First-principles data

* monoclinic C₃H₉Br₂ISe (space group C2/c, #15): HSE06 hybrid DFT (remark: doubtful) mean electron effective mass 4.04 m_e
* orthorhombic Ag₂PbGeS₄ (space group Ama2, #40): r2SCAN shifted to the HSE06 gap refractive index at long wavelengths 2.71, electronic permittivity 7.37, refractive index at 589 nm 2.99, birefringence at long wavelengths 0.054, birefringence at 589 nm 0.078, onset of direct absorption at 1 per μm 2.43 eV
* chalcopyrite CaGeN₂: DFT (PBEsol) binding energy of a hydrogen-like donor 21.8 meV, orbital radius of a hydrogen-like donor 21.9 Å, static permittivity that screens a point charge 15.1
* monoclinic La₂NSeF (space group C2/m, #12), at 600 K: r2SCAN meta-GGA frequency below which heat is carried in 100 nm grains (50%) 56 cm-1, frequency below which heat is carried in 100 nm grains (90%) 272 cm-1
* NaₓAg₁₋ₓNbO₃ (x = 0.5)/SrSnₓTi₁₋ₓO₃ (x = 0.75) interface grown on SrSn₀.₇₅Ti₀.₂₅O₃(001): a dielectric-dependent hybrid + SOC (remark: this method failed a lab check: barrier for electrons) electron barrier from the first layer into the second 1.697 eV
* monoclinic LaCuSeS (space group P2₁/c, #14): HSE06 hybrid DFT theoretical band gap 1.64 eV
* monoclinic NbP₂ (space group C2/m, #12): r2SCAN + SOC (remark: The undoped crystal's own electrons and holes change the coefficient by 10 μV/K or more up to 10²⁰ per cm³ at 300 K, up to 10²¹ at 600 K and up to 10²¹ at 900 K, and the second set's often at heavier doping and lower temperature too. Those values, of which some even have their sign reversed, hang on the overlap, and on giving electrons and holes the same relaxation time. r2SCAN can close a real gap. HSE06 gives these bands no gap) undoped Seebeck coefficient (third, 300 K) 94 μV/K, undoped Seebeck coefficient (third, 600 K) 104 μV/K, undoped Seebeck coefficient (third, 900 K) 83 μV/K
* Cs3Al2Bi3 (space group P21/m): r2SCAN+rVV10 mean Bader charge (Cs) 0.69 e, mean Bader charge (Al) 1.36 e, mean Bader charge (Bi) -1.60 e
* Co2Pt3 (space group I4/mmm): DFT (PBEsol) current weighted mean free path at 300 K 32 nm, currents spin polarisation towards the majority 77 %
* monoclinic CsGa₃S₅ (space group P2₁/c, #14): r2SCAN+rVV10 shear modulus 15 GPa, Young's modulus 37 GPa
* orthorhombic Cu₂AuSi (space group Pmm2, #25): r2SCAN meta-GGA resistivity times mean free path along worst axis 9.87 ×10⁻¹⁶ Ω m²
* monoclinic LaCuSe₂ (space group C2/m, #12): PET-OMAD-S (machine-learned potential) volume 25.0 Å³/atom; vs measured: LaCuSe2 (P21/c): volume = 23.06 Å³/atom (diffraction)
* monoclinic C₈H₁₀BaN₂O₇ (space group C2/c, #15), (110) slab, outermost layer H, subsurface BaHO: r2SCAN+rVV10 outer atoms move out from slab middle (H) -0.03 Å
* tetragonal PtHg₂ (space group P4/mmm, #123): r2SCAN meta-GGA shear modulus 28.9 GPa, Young's modulus 79.0 GPa, Poisson ratio 0.37, density 14.8 g/cm³, hydrostatic bulk modulus 96.6 GPa, universal anisotropy index 2.3; vs measured: density = 15.6 g/cm³ (PtHg2 type, tetragonal, calculated from lattice parameters)
* trigonal Mg₃SeS₂ (space group P3̄m1, #164): r2SCAN meta-GGA density 3.22 g/cm³, energy above competing phases 15 meV/atom, cohesive energy 3.85 eV/atom
* orthorhombic SiSeS (space group Ima2, #46): r2SCAN+rVV10 formation energy -0.61 eV/atom
* orthorhombic MgP₂ (space group Pna2₁, #33): r2SCAN meta-GGA rms displacement along one axis at 298 K (Mg) 0.110 Å, rms displacement along one axis at 298 K (P) 0.102 Å
* triclinic K₂Hg₂NiBr₈ (space group P1̄, #2): r2SCAN+U+rVV10 density 5.03 g/cm³
* orthorhombic Zr₂CuGeSi₃ (space group Cmcm, #63): r2SCAN meta-GGA quadrupole coupling size (Ge) 54.7 MHz, highest NQR line (Ge) 9.10 MHz
* C2N2 (space group Pbca), at 2 GPa: vdW-DF3-opt2 mean electron effective mass 1.92 m_e
* solid solution of osmium in copper at a temperature of 550 K: r2SCAN meta-GGA free energy of segregation to grain boundaries -0.165 eV, segregation energy at the deepest site -0.255 eV, volume added per dissolved atom 3.76 Å³
* Y2Cr4Ge3C3 (space group C2/c): r2SCAN meta-GGA net magnetic moment 0.00 μB/atom
* cubic Sc₄Ir₇As₆ (space group Im3̄m, #229): r2SCAN meta-GGA formation energy -0.84 eV/atom
* 1T-SiTe₂ (space group P3̄m1, #164), -2% uniaxial strain along [11-20]: rVV10 volume 28.6 Å³/atom